DFT results

Within PBE0, Ag2GeS3 (Cmc2_1, #36) (on the r2SCAN structure) is found to have a computed minimum direct band gap of 2.45 eV. Experimentally, it has a smallest direct gap of 2.13 eV (powder, UV-vis diffuse reflectance).
Within r2SCAN+rVV10, Ba2SeS (I4_1/amd, #141) is found to have a m_n* parallel to the (001) plane of 0.41 m_e and an electron effective mass along [001] of 0.48 m_e.
Mg6Bi3Sb (Cmc2_1, #36) was studied in r2SCAN+rVV10, where its cell volume per atom equals 29.3 Å³/atom.
Within r2SCAN with spin–orbit coupling, NaNbS2 (P6_3/mmc, #194) (remark: The undoped crystal's own electrons and holes change the coefficient by 10 μV/K or more up to 10¹⁹ per cm³ at 900 K, and the second set's often at heavier doping and lower temperature too. Those values hang on the gap, and on giving electrons and holes the same relaxation time. r2SCAN usually makes a gap too narrow. HSE06 gives these bands a gap of 1.12 eV) is found to have a ratio of a-axis electrical conductivity to relaxation time at 600 K without doping of 0.0031 ×10¹⁸ per Ω m s, a ratio of a-axis electrical conductivity to relaxation time at 900 K without doping of 0.076 ×10¹⁸ per Ω m s, an intrinsic σ/τ along c at 600 K of 0.0048 ×10¹⁸ per Ω m s and an intrinsic σ/τ along c at 900 K of 0.10 ×10¹⁸ per Ω m s.
V3WMn4 (Pmmm, #47) was studied in optB88-vdW, where its N(E) within ~0.4 eV of E_F equals 0.791 states/eV per atom.
Ta3PtN (Pm-3m) was studied in optB88-vdW+SOC, where its N(E) within ~0.2 eV of E_F equals 0.722 states/eV per atom.
Hf2Ni3CuIn2 (P3m1) was studied in r2SCAN, where its imaginary part of the interband dielectric function at 0.5 eV equals 42, its imaginary part of the interband dielectric function at 0.75 eV equals 39, its imaginary part of the interband dielectric function at 1 eV equals 30, its imaginary part of the interband dielectric function at 1.25 eV equals 19, its imaginary part of the interband dielectric function at 1.5 eV equals 13 and its imaginary part of the interband dielectric function at 2 eV equals 12.
Within HSE06, SrZr4(AsO4)6 (R-3, #148) is found to have an ε_inf of 2.91, a n of 1.71, an optical birefringence of 0.002, a sub-bandgap reflectance of 0.068 and an electronic part of the polarisability (α_el) of 52.1 Å³ per formula unit.
Within HSE06, GdTa3O9 (C2/m, #12) is found to have an ε_inf of 4.81, a n of 2.19, an optical birefringence of 0.121, a sub-bandgap reflectance of 0.139 and an electronic part of the polarisability (α_el) of 20.3 Å³ per formula unit.
Within r2SCAN, CaRuBN (P4/nmm, #129) is found to have a V_zz(Ca) of 0.20 ×10²¹ V/m², a η_Q(Ca) of 0.00, a magnitude of the Ca quadrupole coupling constant of 0.202 MHz, a maximum calcium nuclear quadrupole resonance (NQR) frequency of 0.043 MHz, a V_zz(Ru) of -1.16 ×10²¹ V/m² and a η_Q(Ru) of 0.00.
Within r2SCAN+U, Sr2FeInO5 (Cmc21) is found to have a distance between the nearest iron and oxygen atoms of 1.86 Å, a distance between the nearest indium and oxygen atoms of 2.18 Å and a distance between the nearest strontium and oxygen atoms of 2.48 Å.
La2Ni15Cu2 (R-3m, #166) was studied in r2SCAN, where its Cu 3d orbital occupancy per atom equals 9.7 and its occupied Cu 3d band center relative to the Fermi level equals -2.96 eV.
Within r2SCAN, W2PdPt8 (C2/m, #12) is found to have an imaginary part of the interband dielectric function at 0.5 eV of 151, an imaginary part of the interband dielectric function at 0.75 eV of 94, an imaginary part of the interband dielectric function at 1 eV of 68, an imaginary part of the interband dielectric function at 1.25 eV of 57, an imaginary part of the interband dielectric function at 1.5 eV of 45 and an imaginary part of the interband dielectric function at 2 eV of 31.
Within PBEsol, KSrRhH6 (F-43m, #216) (+3% biaxial strain in the (110) plane, other dimensions held) is found to have a static dielectric constant of 9.4.
TiCo4Pt (F-43m, #216) was studied in r2SCAN, where its Ti-projected spin moment magnitude from a calculation with spin-orbit coupling equals 0.74 Bohr magnetons, its Co-projected spin moment magnitude from a calculation with spin-orbit coupling equals 1.91 Bohr magnetons, its Pt-projected spin moment magnitude from a calculation with spin-orbit coupling equals 0.26 Bohr magnetons and its total spin magnetic moment with spin-orbit coupling equals 6.50 μB per formula unit.
Within r2SCAN+rVV10, C26H34N4O6S2 (P-1, #2) is found to have an n-type DOS effective mass of 9.8 m_e, a N_c at room temperature of 7.6e+20 per cm³, a CB1–CB2 separation of 0.00 eV, an effective mass (holes) of 7.0 m_e, a hole DOS mass m_dh of 8.3 m_e and an effective density of states in the valence band at room temperature of 6e+20 per cm³.
the cubic AlP(110)/orthorhombic La3TaO7(001) interface was studied in r2SCAN+rVV10, where its work of separation (WoS) equals 1.80 J m⁻², its smallest cross-interface atomic separation equals 1.81 Å and its dipole-induced potential shift at the interface equals 2.25 eV.
Electrons in the conduction band of GeSiSe3 (C2/m, #12) was studied in HSE06 with spin–orbit coupling, where its maximum power factor divided by relaxation time at room temperature with a Seebeck coefficient magnitude of at least 100 μV/K equals 4.9 ×10¹⁰ W/(m K² s) and its maximum power factor divided by relaxation time at 600 K with a Seebeck coefficient magnitude of at least 100 μV/K equals 13 ×10¹⁰ W/(m K² s).
Ca2OClF (C2/m) was studied in r2SCAN, where its V_zz(O) equals 1.85 ×10²¹ V/m², its η_Q(O) equals 0.79, its magnitude of the O quadrupole coupling constant equals 1.15 MHz, its maximum oxygen nuclear quadrupole resonance (NQR) frequency equals 0.314 MHz, its V_zz(Cl) equals -1.51 ×10²¹ V/m² and its η_Q(Cl) equals 0.25.
Hf5Ga3S (P6_3/mcm, #193) was studied in r2SCAN, where its bulk resistivity times mean free path along the axis where the product is largest equals 28.3 ×10⁻¹⁶ Ω m².
Within r2SCAN, Tb3Si2S8I (C2/c) (at 600 K) is found to have a lattice contribution to the thermal conductivity along a within one grain of size 100 nm of 0.42 W/mK, an intragranular κ_lat along the b axis (grain size 100 nm) of 0.49 W/mK and a c-axis κ_ph within one 100 nm crystallite of 0.57 W/mK.
Electrons in BiSbF8 (P21/m) was studied in HSE06 with spin–orbit coupling, where its Seebeck coefficient (1e+18 cm⁻³ doping, 600 K) equals -582 uV/K, its Seebeck coefficient (1e+19 cm⁻³ doping, 600 K) equals -384 uV/K, its Seebeck coefficient (1e+20 cm⁻³ doping, 600 K) equals -198 uV/K and its Seebeck coefficient (1e+21 cm⁻³ doping, 600 K) equals -66 uV/K.
Within r2SCAN, SrAuIn (P-62m, #189) is found to have a V_zz(Sr) of 2.23 ×10²¹ V/m², a η_Q(Sr) of 0.95, a magnitude of the Sr quadrupole coupling constant of 16.4 MHz, a maximum strontium nuclear quadrupole resonance (NQR) frequency of 2.53 MHz, a V_zz(In) of 2.01 ×10²¹ V/m² and a η_Q(In) of 0.36.
Within r2SCAN, TaSb3O8 (Pc) is found to have an electron effective mass m_e* at 2° from a of 0.43 m_e, a m_e*[010] of 0.54 m_e and an electron effective mass m_e* at 2° from the (001) normal of 1.1 m_e.